formula  space group  system  functional  remark  result  experiment
B-Ta2O5  -  [100] axis strained uniaxially by +1.5%  evGW0@r²SCAN  -  calculated min. direct gap 5.043 eV  unstrained Ta2O5 (Amm2): band gap = 4.0 eV (powder, diffuse reflectance)
Sc2Se3  R-3m, rhombohedral  -  r²SCAN+rVV10  -  energy above the ground-state hull 84 meV atom⁻¹; cohesive energy Ec 5.20 eV atom⁻¹; theoretical density 4.25 g/cm^3  Sc2Se3 (Fddd): cohesive energy = 4.91 eV per atom (heats of formation); Sc2Se3 (Sc2S3 type, orthorhombic, Fddd): density = 4.55 g/cm³ (298 K)
Ga2Ni3Y  P6/mmm, hexagonal  -  r²SCAN  -  upper limit of the phonon spectrum 320 cm⁻¹; phonon band centre 170 cm⁻¹; Debye temp. (from avg. phonon frequency) 325 K; largest gap in the phonon spectrum 0 cm⁻¹; zero-point energy (ZPE) 31.5 meV atom⁻¹; mass-specific isochoric heat capacity at 298 K 0.348 kJ/(kg K)  -
MoCa2F8  C2/m, monoclinic  at 300 kelvin  r²SCAN+U  -  lattice thermal conductivity along the a axis 2.2 W/(m K); lattice thermal conductivity along the b axis 4.5 W/(m K); c-axis phonon thermal conductivity kph 2.1 W/(m K)  -
NbYBa2O6  I4/m, tetragonal  at 300 kelvin  r²SCAN  -  ω at 50% κph accumulation (100 nm grains) 140 cm⁻¹; ω at 90% κph accumulation (100 nm grains) 309 cm⁻¹  -
CsAl2Hf4N3  P-3  -  r²SCAN+rVV10  -  net spin moment 0.0 Bohr magnetons per atom  -
ZrMn4Al  F-43m  (100) surface, ending in Zr over 2 Mn  r²SCAN  -  vacuum work function 3.5 eV  -
Pmn21 Cu2MgSiS4(110) on Pmc21 ScAlN2(100) [wurtzite (11-20)]  -  -  r²SCAN+rVV10 with HSE06 band edges  -  valence band offset Ev(Cu2MgSiS4) − Ev(ScAlN2) 2.13 eV; conduction band offset Ec(Cu2MgSiS4) − Ec(ScAlN2) 1.02 eV  -
Sb22Ge12S53Se13 glass  -  -  r²SCAN+rVV10  a learned potential made the glass; its conductivities tend to be high  Cahill-Pohl minimum thermal conductivity at 300 K 0.31 W/(m K); high-temperature k_min from the Cahill model 0.31 W/(m K); longitudinal acoustic velocity 2.50 km s⁻¹; transverse sound speed cT 1.36 km s⁻¹  -
inverse spinel In2MgS4  Imma, orthorhombic  -  rVV10  in the model cell's axes, which needn't be the real crystal's  second-order elastic constant C11 114 GPa; second-order elastic constant C12 32.8 GPa; second-order elastic constant C13 57.4 GPa; second-order elastic constant C33 84.0 GPa; second-order elastic constant C44 36.7 GPa; second-order elastic constant C66 13.1 GPa  -
TcZrSb  I4/mmm, tetragonal  -  r²SCAN  -  reflectance at 450 nm 48 %; reflectance at 550 nm 46 %; reflectance at 633 nm 46 %; reflectance at 650 nm 46 %  -
chalcopyrite ZnGeAs2  -  at 600 kelvin  r²SCAN  -  median mean free path of heat carriers 96 nm; median phonon group velocity (heat-carrying modes) 2.6 km s⁻¹; τ_median of heat-conducting phonons 31 ps  -